Computed values

K₆InTe₄Cl (space group #186) was studied in r2SCAN+rVV10, where its C_v(50 K) equals 166 J/(mol K), its C_v(100 K) equals 250 J/(mol K), its C_v(200 K) equals 286 J/(mol K), its C_v(298 K) equals 293 J/(mol K), its C_v(600 K) equals 298 J/(mol K) and its C_v(1000 K) equals 299 J/(mol K).
Within r2SCAN, Mg₃NiIr₂ (space group #65) is found to have a distance to the convex hull of 81 meV/atom, a cohesive energy E_c of 4.27 eV atom⁻¹, a DOS at the Fermi level of 0.37 per eV per atom, a Sommerfeld constant without mass enhancement of 5.22 mJ/(mol K²), a calculated density of 9.86 g cm⁻³ and an E_form (SOC) of -0.243 eV atom⁻¹.
A thin (001)-oriented layer of Mg₂Pd₄Sn₃ (film thickness ca. 9 Å, {0001} surface in the underlying hexagonal setting) was studied in PBEsol+DMFT, where its electronic specific heat coefficient C_el/T equals 14.931 mJ/(mol K²).
In experiments on unstrained Mo (Im-3m), the Sommerfeld coefficient is 1.83 mJ/(mol K²) (natural isotopic composition). Within PBEsol+DMFT, Mo (space group Im-3m) (-0.75% biaxial strain in the (111) plane) is found to have an electronic specific heat coefficient C_el/T of 1.516 mJ/(mol K²).
Measurements on TiAl3 (I4/mmm) find a linear thermal expansion coefficient of 14 10⁻⁶/K. Measurements on TiAl3 (γ, I4/mmm) find a standard entropy of 94.6 J/(mol K) (298 K). Measurements on TiAl3 (I4/mmm) find a heat capacity of 90.48 J/(mol K) (powder, 298.15 K, adiabatic calorimetry). cubic titanium trialuminide (TiAl3) was studied in r2SCAN, where its average linear thermal expansion coefficient at room temperature equals 10.75 ppm/°C, its average Grüneisen parameter at room temperature equals 1.573, its isobaric heat capacity at room temperature equals 90.00 J/(mol K) and its entropy at 298.15 K equals 88.36 J/(mol K).
Within r2SCAN+rVV10, FrYbCuS₃ (space group #63) is found to have a distance to the convex hull of 18 meV/atom, a DOS at the Fermi level of 0.50 per eV per atom, a Sommerfeld constant without mass enhancement of 7.08 mJ/(mol K²), a calculated density of 5.92 g cm⁻³ and an E_form (SOC) of -1.377 eV atom⁻¹.
Within r2SCAN, Y₂Ni₄InSi₃ (space group #115) is found to have a distance to the convex hull of 64 meV/atom, a cohesive energy E_c of 5.04 eV atom⁻¹, a DOS at the Fermi level of 0.51 per eV per atom, a Sommerfeld constant without mass enhancement of 12.0 mJ/(mol K²) and a calculated density of 6.45 g cm⁻³.
Within r2SCAN, MgPd₁₄Pt (space group #123) is found to have a distance to the convex hull of 9 meV/atom, a cohesive energy E_c of 4.19 eV atom⁻¹, a DOS at the Fermi level of 1.22 per eV per atom, a Sommerfeld constant without mass enhancement of 46.1 mJ/(mol K²), a calculated density of 11.82 g cm⁻³ and an E_form (SOC) of -0.138 eV atom⁻¹.
Within PBEsol+DMFT, AuCu2GaS4 (space group Ama2) (remark: doubtful: differences from other cells or methods may come from unequal k-meshes, smearings or other settings) is found to have an electronic specific heat coefficient C_el/T of 9.552 mJ/(mol K²).
Within r2SCAN, ScMg₅In₆ (space group #71) is found to have a distance to the convex hull of 21 meV/atom, a cohesive energy E_c of 2.46 eV atom⁻¹, a DOS at the Fermi level of 0.40 per eV per atom, a Sommerfeld constant without mass enhancement of 11.4 mJ/(mol K²) and a calculated density of 5.28 g cm⁻³.
Tl₃NpGe₂Se₆ (space group #12) was studied in r2SCAN+rVV10, where its distance to the convex hull equals 82 meV/atom, its cohesive energy E_c equals 3.66 eV atom⁻¹, its DOS at the Fermi level equals 0.46 per eV per atom, its Sommerfeld constant without mass enhancement equals 13.0 mJ/(mol K²), its calculated density equals 7.54 g cm⁻³ and its E_form (SOC) equals -0.604 eV atom⁻¹.
Within r2SCAN, Y2MgCu2 (space group Immm) is found to have a distance to the convex hull of 35 meV/atom, a cohesive energy E_c of 3.74 eV atom⁻¹, a DOS at the Fermi level of 0.64 per eV per atom, a Sommerfeld constant without mass enhancement of 7.55 mJ/(mol K²) and a calculated density of 5.11 g cm⁻³.